Formula & Space group & System & experiment & Theory & Calculated energy band gap [eV] \\
\hline
BiMgFe2O6 & R3 & - & - & HSE06 & 0.14 \\
MoGeSi & P4/mmm & - & - & PBEsol & 0.00 \\
AlGaSnI$_{6}$ & No. 146 & - & - & SCAN+rVV10 & 2.39 \\
barium triselenide (BaSe$_{3}$) & No. 113 & uniaxially strained by +3.6% along [100], zero transverse strain & unstrained BaSe3 (P-421m): band gap 1.6 eV (powder, optical absorption edge) & sX-LDA & 1.40 \\
nickel oxide (NiO) & No. 225 & - & band gap 3.7 eV (rock salt) & vdW-DF-cx & 0.76 \\
ordered Sr$_{0.5}$Ca$_{0.5}$Sb$_{2}$ & No. 6 & - & - & HSE06 & 0.00 \\
TlAlPAs & No. 8 & in the unit cell of InAlPAs & - & HISS+SOC & 1.35 \\
LaTiPt$_{2}$Al & No. 119 & - & - & HSE06 & 0.00 \\